Q: What does MACE-MPA-0+D3(BJ) (machine-learned potential) give for In3Ga2P3As2 (space group Imm2, orthorhombic) (ε_biax = +2% in the (001) plane)?
A: The softest optical mode frequency at q = 0 (negative if unstable) is 54.09 1/cm.

Q: What does r2SCAN give for Ta7Cr intermetallic (space group Cmmm, orthorhombic)?
A: The softest optical mode frequency at q = 0 (negative if unstable) is 87.00 1/cm.

Task: estimate the HSE06+D3(BJ) result for NbSn3S8 (space group P-3m1) (at 1 GPa).
Answer: softest optical mode frequency at q = 0 (negative if unstable) -66.94 1/cm

Task: estimate the PBEsol result for MgCd3S2Se2 (space group R3m, rhombohedral).
Answer: softest optical mode frequency at q = 0 (negative if unstable) 46.23 1/cm

Task: estimate the optB88-vdW result for SnGe (tin germanide) (space group P-3m1, trigonal) (under an applied pressure of 1 GPa).
Answer: softest optical mode frequency at q = 0 (negative if unstable) 33.88 1/cm

Q: What does PBEsol give for RbScGeBr6 (space group P312, trigonal)?
A: The softest optical mode frequency at q = 0 (negative if unstable) is 21.50 1/cm, the average high-frequency dielectric constant is 3.775, the direction-averaged n(0) is 1.943 and the ne − no is -0.323.

Task: estimate the vdW-DF-C09 result for AlTe (aluminum telluride) (space group Fm-3m, cubic) (+0.75% [001] uniaxial strain).
Answer: softest optical mode frequency at q = 0 (negative if unstable) 133.8 1/cm

Q: What does PET-OMat-S (machine-learned potential) give for Sr2CdPSb (space group Cmc21, orthorhombic) (lattice parameters set to Sr2CdAsSb values)?
A: The softest optical mode frequency at q = 0 (negative if unstable) is 50.04 1/cm.

Q: What does PBEsol give for AgSnF6 (space group P-1) (-1.5% biaxial strain in the (001) plane)?
A: The softest optical mode frequency at q = 0 (negative if unstable) is 71.83 1/cm.

Q: What does LDA give for MnPbAl2 intermetallic (space group I4/mmm, tetragonal)?
A: The softest optical mode frequency at q = 0 (negative if unstable) is 39.79 1/cm.

Task: estimate the r2SCAN result for PbCd3Se2S2 (space group C2, monoclinic) (sheared by +1.5% between the [001] and [010] axes).
Answer: softest optical mode frequency at q = 0 (negative if unstable) 35.06 1/cm

Task: estimate the MACE-MPA-0 (machine-learned potential) result for Co4SiGe (space group Imma, orthorhombic) (lattice parameters set to Pd4SiGe values).
Answer: softest optical mode frequency at q = 0 (negative if unstable) -51.38 1/cm

Task: estimate the HSE06 result for HfAl5 (space group Cmmm) (+2% uniaxial strain along [001]).
Answer: softest optical mode frequency at q = 0 (negative if unstable) 154.9 1/cm

Q: What does r2SCAN+D3(BJ) give for AcF2I (space group P-3m1) (-2.4% uniaxial strain along [1-100])?
A: The softest optical mode frequency at q = 0 (negative if unstable) is 33.74 1/cm.

Task: estimate the HSE06 result for WPd3 intermetallic (space group I4/mmm, tetragonal) (+1% [110] uniaxial strain).
Answer: softest optical mode frequency at q = 0 (negative if unstable) 112.7 1/cm

Task: estimate the r2SCAN result for cadmoselite (CdSe).
Answer: softest optical mode frequency at q = 0 (negative if unstable) 33.96 1/cm, lattice thermal conductivity at room temperature, averaged over x, y and z 8.228 W/mK, lattice thermal conductivity parallel to c (300 K) 8.646 W/mK and average lattice thermal conductivity of the isotopically pure crystal at room temperature 8.447 W/mK
Experiment gives it a thermal conductivity of 9 W/(m K) (295 K) and a thermal conductivity of 6.9 W/(m K) (hexagonal, single crystal, along c).